Table 5. Atomic electron affinity of some elements
Element	EA (eV)
neodymium	0.097
europium	0.12